Computed values

| Formula | Symmetry | Case | Theory | Calculated VBM–CBM gap [eV] | lab value |
|---|---|---|---|---|---|
| Zn2SrBa2P4 | C2/m, No. 12 | - | HSE06 | 0.51 | - |
| α-PbO | - | ε_biax = +3% in the (110) plane | B3PW91 | 2.60 | unstrained PbO (tetragonal alpha-PbO, P4/nmm): band gap 1.9 eV (optical measurement) |
| Zn2TaN3 | Cmc21 | - | MN12-SX | 3.57 | Zn2TaN3 (alloy, P63mc): band gap 2.4 eV (film, UV-Vis absorption) |
| Zn2CdSSe2 | Imm2, No. 44 | - | PBEsol | 1.11 | - |
| CdSn3S4 | Pm-3m, No. 221 | - | r²SCAN | 0.00 | - |
| AgLiSiSSe2 | P21, No. 4 | - | r2SCAN+D3(BJ) | 2.29 | - |
| ordered MoSe0.5Te1.5 | Pm, No. 6 | - | HSE06+D3(BJ) | 0.00 | - |
| BiRh2Zr2Sb | P-4m2, No. 115 | - | B1WC | 1.78 | - |
| EuKS2 | R-3m, No. 166 | - | HSE06 | 1.06 | - |
| GaTa2V2Se8 | Imm2 | - | HSE06 | 0.85 | - |
| HfMoMnCo3Zn2 | Pmm2 | - | r²SCAN | 0.00 | - |
| ordered ZnS0.5Te0.5 | P3m1, No. 156 | - | Hartree-Fock | 7.34 | ZnS0.5Te0.5 (alloy): band gap 2.36 eV |
| Ni2LaSi2 | I4/mmm, No. 139 | - | vdW-DF-cx | 0.00 | - |
| Na2HgZnF8 | P-1 | - | HSE06 | 1.55 | - |
| Cd2PbSe3 | C2/c, No. 15 | - | HSE12 | 0.66 | - |
| Sb2B3N3TeI | P321, No. 150 | - | HSE06 | 1.23 | - |